SrPt2Zn3 (#191) by TM → volume 18.0 Å3/atom
MoAlSb (I4mm) by PET-OMAD-S (machine-learned potential) → volume 16.8 Å3/atom
Hf3Zr3NiSb2 (#189) by r²SCAN → volume 20.9 Å3/atom
ZrRu2In (#225) by rev-vdW-DF2 → volume 17.0 Å3/atom
V2Au (C2/m), +1% biaxial strain in the (100) plane by r²SCAN → volume 14.7 Å3/atom
AgCuHgSnTe4 (#82) by SevenNet-0 (machine-learned potential) → volume 33.0 Å3/atom
magnesium cyanamide (MgCN2) (#166) by PET-MAD-S 1.6 (machine-learned potential) → volume 10.9 Å3/atom
InTaF3 (P1) by r²SCAN → volume 17.5 Å3/atom
rock-salt manganese monosulfide by optB88-vdW → volume 16.9 Å3/atom [expt.: volume 17.82 Å³/atom (diffraction)]
NaTl3Pa2Te6 (#12) by r2SCAN+rVV10 → volume 35.3 Å3/atom
roquesite (copper indium sulfide) by PET-OMat-S (machine-learned potential) → volume 21.7 Å3/atom [expt.: volume 21.04 Å³/atom (diffraction)]
In5BAs6 (Pm), -1% biaxial strain in the (001) plane by GGA-PBEsol → volume 24.9 Å3/atom
Sn3(P2O7)2 (#2) by r2SCAN+rVV10 → volume 15.1 Å3/atom
MnPd2In (#225) by SevenNet-0 (machine-learned potential) → volume 16.6 Å3/atom
Mg2Cd3Te5 (I-4m2) by r2SCAN+D4 → volume 34.2 Å3/atom
Fe2MoO6 (#9) by r2SCAN+U → volume 12.6 Å3/atom